[DFT-r2SCAN] MgZnGeO4 (P4122): shear modulus = 87.6 GPa, Young's modulus = 226 GPa, ν = 0.29, density = 5.24 g/cm³, bulk modulus = 179 GPa, universal elastic anisotropy (AU) = 0.62
[DFT-r2SCAN] β-Ge3N4 (P63/m): shear modulus = 87.9 GPa, Young's modulus = 230 GPa, ν = 0.31, density = 5.27 g/cm³, bulk modulus = 199 GPa, universal elastic anisotropy (AU) = 0.51; vs experimental value: bulk modulus = 218 GPa (β); Ge3N4 (Fd-3m): shear modulus = 188 GPa (laser ultrasonics); Ge3N4 (rhombohedral, R-3): density = 5.25 g/cm³ (pycnometry)
[DFT-r2SCAN] AgGa7La2 (P4mm, #99): shear modulus = 30.1 GPa, Young's modulus = 79.8 GPa, ν = 0.32, density = 7.06 g/cm³, bulk modulus = 74.9 GPa
[DFT-r2SCAN] Au2CaCuIn3Y2 (Amm2, #38): shear modulus = 41.8 GPa, Young's modulus = 107 GPa, ν = 0.28, density = 8.45 g/cm³, bulk modulus = 78.9 GPa, universal elastic anisotropy (AU) = 0.70
[DFT-r2SCAN] Co4FeNi4 (I4/mmm, #139): shear modulus = 95 GPa, Young's modulus = 248 GPa
[DFT-r2SCAN] hafnium indium carbide MAX phase: shear modulus = 101 GPa, Young's modulus = 244 GPa, ν = 0.21, density = 11.4 g/cm³, bulk modulus = 139 GPa, universal elastic anisotropy (AU) = 0.06; vs experimental value: density = 11.57 g/cm³ (theoretical density from lattice parameters)
[r2SCAN+U] BaMn2O6Sr (P63/mmc, #194): shear modulus = 87 GPa, Young's modulus = 215 GPa
[DFT-r2SCAN] Dy2O3 (Ia-3): shear modulus = 67.5 GPa, Young's modulus = 177 GPa, ν = 0.31, density = 8.33 g/cm³, bulk modulus = 156 GPa, universal elastic anisotropy (AU) = 0.11; vs experimental value: shear modulus = 64.4 GPa (Mn2O3 type, polycrystal, 298 K, resonance), Young's modulus = 168 GPa (ceramic, 298 K, extrapolated to zero porosity), Poisson's ratio = 0.313 (Mn2O3 type, polycrystal, 298 K, resonance), density = 8300 kg/m³, bulk modulus = 150 GPa (293 K)